Computed values

| crystal | space group | case | measured | functional | result |
|---|---|---|---|---|---|
| TiF3 | C2/c | - | - | r2SCAN+U | average titanium spin moment with its induced spin polarisation included 1 μ_B |
| rock-salt MnO | Fm-3m | temperature: 300, mass of: O, mass: 127.6 | - | Boltzmann equation in r2SCAN+rVV10, with O's mass set to 127.6 | r²SCAN BTE mode-averaged phonon linewidth normalized by frequency at 300 K with mass substitution on one element 4.25 %; wave-like tunneling fraction of the lattice thermal conductivity at 300 K from the Boltzmann transport equation in r2SCAN with the mass of one element altered 3.47 %; four-phonon contribution to the total scattering rate of heat-carrying phonons at 300 K with one element's mass modified (BTE, r2SCAN) 19.3 %; phonon MFP at 50% κL accumulation at 300 K from the r2SCAN BTE with the atomic mass of one element modified 12.8 nm |
| K2SrGeO4 | I-4 | - | - | r²SCAN | Vzz(Sr) 8.86 ×10²¹ V/m²; EFG asymmetry (Sr) 0.00; absolute value of eQV_zz/h at the strontium nucleus 65.3 MHz; maximum strontium nuclear quadrupole resonance (NQR) frequency 10.9 MHz; Vzz(Ge) 3.74 ×10²¹ V/m²; EFG asymmetry (Ge) 0.00 |
| Al2 Ga1 N3 | Cm | - | Al2 Ga1 N3 (alloy, P63mc): band gap = 4.87 eV (film, optical transmittance and reflectance) | DD-RSH-CAM | theoretical fundamental gap at the DD-RSH-CAM level 5.46 eV |
| La1 Mg3 Ni1 | P21/m | - | - | r²SCAN | La 5d contribution to N(EF) in states per eV per La atom 0.85; La 4f contribution to N(EF) in states per eV per La atom 0.095; Ni 3d contribution to N(EF) in states per eV per Ni atom 0.32 |
| walstromite (BaCa2Si3O9) | - | for T = 600 K | - | r²SCAN | cubic-to-harmonic force ratio in percent at classical thermal displacements 20; 100 × τ_4ph⁻¹/τ_total⁻¹ for heat-carrying modes 16; coherences' conductivity κC as a percentage of total lattice thermal conductivity 38 |
| Au4 Ba3 Ca2 Zn2 | P-3m1 | - | - | r²SCAN | C11 54.3 GPa; C12 36.7 GPa; C13 28.3 GPa; C33 40.8 GPa; C44 15.6 GPa; C14 0.6 GPa |
| Ag1 Mg1 Se4 Sn1 | Imma | - | - | r2SCAN+rVV10 | ⟨ε2^inter⟩ (800–2500 nm) 10 |
| Al2 In1 Pd1 Pt2 Zr3 | Amm2 | - | - | r²SCAN | 4d-projected electron count per Zr site in the occupied bands 2.9; centroid of the occupied Zr 4d PDOS (EF = 0) -2.74 eV; 4d-projected electron count per Pd site in the occupied bands 9.2; centroid of the occupied Pd 4d PDOS (EF = 0) -4.31 eV; 5d-projected electron count per Pt site in the occupied bands 8.8; centroid of the occupied Pt 5d PDOS (EF = 0) -4.28 eV |
| Na1 S2 Sc1 | R-3m | for T = 300 K | - | r²SCAN | cutoff frequency for 50% of the phonon heat transport in 100 nm grains 121 1/cm; cutoff frequency for 90% of the phonon heat transport in 100 nm grains 267 1/cm |
| CdSe/ZnTe on InP(001) | - | - | the interface of ZnTe with CdSe: conduction band offset = 1.35 eV (ZnTe's edge is the higher, film), valence band offset = 0.64 eV (ZnTe's edge is the higher, film) | HSE06 + spin-orbit coupling | CBM of ZnTe relative to CdSe 1.61 eV; VBM of CdSe relative to ZnTe -0.894 eV; theoretical energy gap of CdSe 1.30 eV; theoretical energy gap of ZnTe 2.02 eV |
| F8 Mn1 Y2 | C2/m | - | - | r2SCAN+U | E_hull 47 meV atom⁻¹; ρ 4.92 g/cm^3 |